Calculated properties

HSE06 run on tetragonal Al2Ir2Fe2TiZr (space group P-4m2) finished: calculated direct band gap = 1.672 eV
DD-RSH-CAM run on Ba2P2TeO9 (space group P-1), O vacancy, site 2i at 0.47 0.7 0.81 finished: (2+/+) level relative to the valence band maximum = 3.91 eV, (2+/+) level's depth below the conduction band minimum = 3.17 eV, (+/0) level relative to the valence band maximum = 4.40 eV, (+/0) level's depth below the conduction band minimum = 2.69 eV
r2SCAN run on Sr5ZnIn2 (space group Pbam) finished: bulk resistivity times mean free path along the axis where the product is largest = 173 ×10⁻¹⁶ Ω m²
r2SCAN+rVV10 shifted to the HSE06 gap run on trigonal La2SiAt2 (space group P-3m1) finished: RI (long-wavelength limit) = 3.50, ε∞ = 12.2, refractive index at 589 nm = 2.51, birefringence in the long-wavelength limit = 0.811, refractive-index anisotropy at 589 nm = 0.499, photon energy at which the direct absorption coefficient reaches 1 μm⁻¹ = 0.68 eV
r2SCAN+rVV10 run on monoclinic C10H14N8NiO2 (space group C2/m) finished: electron effective mass along b = 1.2 mₑ, electron effective mass along [100] = 10 mₑ
r2SCAN run on TaPd6Cu3 (space group P21/m) finished: E_form = -0.24 eV/atom
r2SCAN run on orthorhombic Y4S3O4 (space group Amm2), v_Y^{0} defect (site 3 of 3), supercell size: 33 atoms, reference: pure elements finished: energy of formation = 11.92 eV
HSE06 run on monoclinic Ag3NiP2O8 (space group C2/m) finished: max. abs. magnetic moment per Ni atom (within atomic spheres) = 1.75 μ_B, max. abs. magnetic moment per Ag atom (within atomic spheres) = 0.40 μ_B, max. abs. magnetic moment per O atom (within atomic spheres) = 0.11 μ_B
r2SCAN with HSE06 band edges run on B-Ta2O5, Fe_Ta defect finished: unpaired electron count at charge +1 = 4, unpaired electron count at charge 0 = 3, unpaired electron count at charge -1 = 4, unpaired electron count at charge -2 = 5, unpaired electron count at charge -3 = 4
r2SCAN+U run on monoclinic Ti2Fe2O7 (space group C2/m) finished: elastic modulus c11 = 302 GPa, elastic modulus c12 = 128 GPa, elastic modulus c13 = 110 GPa, elastic modulus c22 = 189 GPa, elastic modulus c23 = 110 GPa, elastic modulus c33 = 236 GPa
r2SCAN run on triclinic Pt5CeSb (space group P-1) finished: volume = 18.6 Å³/atom [measured: Pt5CeSb (R-3): volume 18.37 Å³/atom (293 K, diffraction)]
r2SCAN+rVV10 run on Hg3GeTe2F6 (space group C2/m) finished: electric field gradient Vzz at Ge = 1.06 ×10²¹ V/m², ηQ(Ge) = 0.31, Ge quadrupolar coupling constant CQ (absolute value) = 5.02 MHz, position of the highest-frequency peak in the germanium NQR spectrum = 0.831 MHz, electric field gradient Vzz at Te = -15.5 ×10²¹ V/m², ηQ(Te) = 0.92